Compound	Space group	Case	Theory	Remark	Result	experimental value
modderite (cobalt monoarsenide)	-	-	r2SCAN meta-GGA	-	logarithmic derivative of the magnetic moment with respect to volume 2.84; hydrostatic bulk modulus 159 GPa	bulk modulus = 123 GPa (MnP-type orthorhombic, high-pressure diffraction)
B₂LaRhRu₂	Cmmm, orthorhombic	-	r2SCAN meta-GGA	-	D(EF) 0.47 per eV per atom	-
B₄CrCuNb₄	P4/m, tetragonal	-	MACE-MPA-0 (machine-learned potential)	-	Voigt–Reuss–Hill shear modulus 137.8 GPa; Young's modulus E in the Hill approximation 353.9 GPa; elastic constant C11 403.7 GPa; elastic constant C12 191.7 GPa; elastic constant C13 210.9 GPa; elastic constant C33 425.7 GPa	-
Rb₃CmP₂S₈	P2₁, monoclinic	-	r2SCAN+rVV10	-	electron occupation of the 4p subshell per rubidium atom 6.0; Rb 4p-band center vs. VBM (occupied states) -10.26 eV; per-atom curium 6d orbital population (occupied states) 1.9; per-atom curium 5f orbital population (occupied states) 7.1; occupied Cm 5f band center relative to the VBM -2.60 eV; electron occupation of the 3p subshell per phosphorus atom 2.8	-
O₆RhRuYb₂	C2/m, monoclinic	recoil-free γ-ray resonance absorption by ruthenium-99	r2SCAN meta-GGA	-	Ru isomer shift relative to Ru metal -0.38 mm/s; e²qQ for Ru 0.78 mm/s; EFG Vzz (Ru) 10.0 ×10²¹ V/m²; η of the EFG at Ru 0.35	-
Ti4SnSb2	I-42d	-	r2SCAN meta-GGA	-	bulk modulus K 74 GPa	-
Li3In(AsO4)2	C2/m	-	HSE06 hybrid DFT	-	calculated Eg (direct) 4.49 eV; calculated Eg^SOC 4.47 eV	-
La₄Ni₂Pd₅	P2/m, monoclinic	-	r2SCAN meta-GGA	-	electron occupation of the 5d subshell per lanthanum atom 2.1; EF-referenced center of mass of the occupied La 5d partial DOS -2.48 eV; electron occupation of the 4f subshell per lanthanum atom 0.2; EF-referenced center of mass of the occupied La 4f partial DOS -2.18 eV; electron occupation of the 3d subshell per nickel atom 8.9; EF-referenced center of mass of the occupied Ni 3d partial DOS -1.59 eV	-
barium boride	Pm3̄m, cubic	-	HSE06+D3	-	aggregate shear modulus 148 GPa; isotropic modulus of elasticity E 339 GPa; isotropic Poisson's ratio 0.145; elastic constant C11 428 GPa; elastic constant C12 24.6 GPa; elastic constant C13 24.6 GPa	Young's modulus = 385 GPa (CaB6 type)
NdCoC2	Cc	(110) surface, ending in half a plane of Nd over Nd and C	r2SCAN meta-GGA	-	work function Φ 2.7 eV	-
Al₂NP	Pmc2₁, orthorhombic	-	r2SCAN meta-GGA	-	volume per atom 15 Å³ per atom	-
C₂SbSc₄Sn	P6̄m2, hexagonal	-	PET-OMAD-S (machine-learned potential)	-	lowest zone-center optical phonon frequency (negative if imaginary) 54.41 cm^-1	-
LaMnPt₂	R3̄m, rhombohedral	-	r2SCAN + SOC	-	Pt orbital magnetic moment (spin quantization axis along [0.50 1 −0.12]) 0.010 Bohr magnetons	-
orthorhombic silicon(IV) sulfide	-	-	r2SCAN+rVV10 shifted to the HSE06 gap	-	direct optical absorption onset E_onset at 1 μm⁻¹ 4.59 eV; calculated absorption onset energy minus bandgap 0.74 eV; direct optical absorption onset E_onset at 10 μm⁻¹ 5.16 eV; α_dir(589 nm) 0.00 per μm; photovoltaic efficiency limit of a 0.5 μm film from direct optical transitions 0.0 %	-
TlMn2S4	P2/m	-	HSE06 hybrid DFT	-	mean free path above which phonons carry half of the heat at 300 K (Boltzmann transport, HSE06) 5.9 nm; four-phonon scattering fraction for heat-carrying phonons at 300 K (BTE, HSE06) 22.9 %; ratio of polycrystalline to single-crystal lattice thermal conductivity for 50 nm grains at 300 K in HSE06 87.8 %	-
AsN₂NbTa₂	Amm2, orthorhombic	-	HSE06 hybrid DFT	without LO-TO splitting	maximum zone-center phonon frequency (no LO-TO splitting) 524 cm^-1	-